Computed values

| formula | symmetry | case | method | average volume per atom [Å3/atom] | experiment |
|---|---|---|---|---|---|
| ordered Al0.5In0.5Te | P4/mmm | - | LAK | 29.3 | - |
| Fe2RuHg | P42/mcm | - | r2SCAN meta-GGA | 14.7 | - |
| D022 WNi3 | - | P = 5 GPa | r2SCAN meta-GGA | 11.4 | - |
| Ba4Zn2PNAs2 | Pm | - | r2SCAN meta-GGA | 28.9 | - |
| In2CdF4 | I4/mmm | +1.2% equibiaxial strain in (001) | DFT-LDA | 15.9 | - |
| ordered Sr0.5Ca0.5SnTe0.5S1.5 | Pm | - | rev-vdW-DF2 | 28.4 | - |
| B2 RhFe | Pm-3m | - | TM | 13.2 | volume = 13.41 Å³/atom (diffraction) |
| SrAgSbSe3 | P21/m | - | r2SCAN+rVV10 | 26.2 | - |
| YScAl2C2O2 | Cm | spin polarization neglected | r2SCAN meta-GGA | 12.4 | - |
| CaIn2O2 | Cm | - | r2SCAN meta-GGA | 16.8 | - |
| CuSnP | Cmcm | - | r2SCAN+rVV10 | 21.1 | - |
| Ni2Ir | Cm | - | r2SCAN meta-GGA | 12.1 | - |
| MgNb2Co3Sb3 | Cc | - | r2SCAN meta-GGA | 17.5 | - |
| KAg2BiF8 | P-1 | - | r2SCAN meta-GGA | 15.6 | - |
| NaCdIrH6 | F-43m | - | HISS+SOC | 9.3 | - |
| Sc6AlP2Se3 | C2/m | - | r2SCAN meta-GGA | 20.2 | - |
| CaPd6Bi4 | P-6m2 | - | r2SCAN meta-GGA | 21.3 | - |
| In4AlAs2Sb3 | Cm | - | GAM | 33.7 | - |
| Sc2ZnB6 | P6/mmm | - | r2SCAN meta-GGA | 9.7 | - |
| V2TaMoSi4 | Pmm2 | - | HISS | 13.8 | - |
| Co3FeN4 | I-42m | - | r2SCAN meta-GGA | 9.5 | - |
| Fr4KP4 | Cm | - | r2SCAN+rVV10 | 36.7 | - |
| Cs2HgSn3Br8 | R3m | - | r2SCAN+rVV10 | 41.8 | - |
| Zn2SnSeS3 | Cm | - | r2SCAN+SOC | 23.4 | - |